Calculations on trigonal ordered Ga0.5Sc0.5N (P-3m1, No. 164) with RPA@r2SCAN yield an E_f of -1.1 eV atom⁻¹.

Calculations on monoclinic La8Ga2Bi (C2/m, No. 12) with r2SCAN yield an E_f of -0.5 eV atom⁻¹.

With r2SCAN, we obtain for tetragonal ordered CaMg0.5Zn0.5 (P4/mmm, No. 123) an E_f of -0.2 eV atom⁻¹.

Calculations on Tl3PrY2Te6 (C2/m) with r2SCAN+rVV10 yield an E_f of -1.2 eV atom⁻¹.

Calculations on orthorhombic C5H4O3N2 (Cmc21, No. 36) with r2SCAN+rVV10 yield an E_f of -0.5 eV atom⁻¹.

Calculations on monoclinic La8Rh3Pt2 (C2/m, No. 12) with r2SCAN yield an E_f of -0.8 eV atom⁻¹.

With r2SCAN, we obtain for orthorhombic Ir4CuAl3 (Pmmm, No. 47) an E_f of -0.8 eV atom⁻¹.

With vdW-DF2, we obtain for monoclinic ZrO2 (P21/c, No. 14) an E_f of -3.8 eV atom⁻¹. Experimentally, ZrO2 (P21/c) has a formation enthalpy of -261.5 kcal/mol (monoclinic, 298 K).

Calculations on AgTh2V3O12 (I41/amd) with r2SCAN yield an E_f of -2.9 eV atom⁻¹.

Calculations on monoclinic C10Cl8 (P21/c, No. 14) with PBEsol+D3(BJ) (remark: doubtful: it includes the strain energy of another functional's geometry) yield an E_f of 0.0 eV atom⁻¹.

With rev-vdW-DF2, we obtain for tetragonal Ti4Hf3C3N4 (I4mm, No. 107) (remark: doubtful: it includes the strain energy of another functional's geometry) an E_f of -1.6 eV atom⁻¹.

Calculations on Ti2VIr2CuGa2 (P-4m2) with MACE-MPA-0 (machine-learned potential) yield an E_f of -0.6 eV atom⁻¹.

With r2SCAN, we obtain for olivine-type Mg2SiS4 (Pnma) an E_f of -1.3 eV atom⁻¹.

Calculations on hexagonal In2BP3O12 (P63/m, No. 176) with PBEsol yield an E_f of -2.2 eV atom⁻¹.

Calculations on Cs2KTlF6 (C2/m) with r2SCAN yield an E_f of -2.7 eV atom⁻¹.

With r2SCAN+rVV10, we obtain for Rb3CdBr5 (I4/mcm) an E_f of -1.7 eV atom⁻¹.

Calculations on La2Zr2O7 (Fd-3m) with PBEsol yield an E_f of -3.6 eV atom⁻¹. Measurements on it find a formation enthalpy of -4102 kJ/mol (powder, 298 K, high-temperature oxide melt drop solution calorimetry).

Calculations on monoclinic K2BiSbS2Te2 (Pm, No. 6) (periodic 1/1 multilayer) with MACE-MPA-0 (machine-learned potential) yield an E_f of -0.7 eV atom⁻¹.

With r2SCAN, we obtain for YbBe2Si2 (P4/nmm) an E_f of -0.4 eV atom⁻¹.

With r2SCAN, we obtain for orthorhombic GeS (Fddd, No. 70) an E_f of -0.2 eV atom⁻¹. As measured, GeS (Pnma) has a formation enthalpy of -69 kJ/mol (298 K).

With optB86b-vdW, we obtain for monoclinic TeCl4 (C2/c, No. 15) an E_f of -0.8 eV atom⁻¹. Experimentally, TeCl4 (C2/c) has a formation enthalpy of -326.4 kJ/mol (298 K).

Calculations on monoclinic Na3YbF7 (Cm, No. 8) with r2SCAN yield an E_f of -3.1 eV atom⁻¹.

With r2SCAN, we obtain for triclinic Y3CoIn (P-1, No. 2) an E_f of -0.3 eV atom⁻¹.

Calculations on Ba3Sr2Ca3 (Immm) with r2SCAN yield an E_f of 0.0 eV atom⁻¹.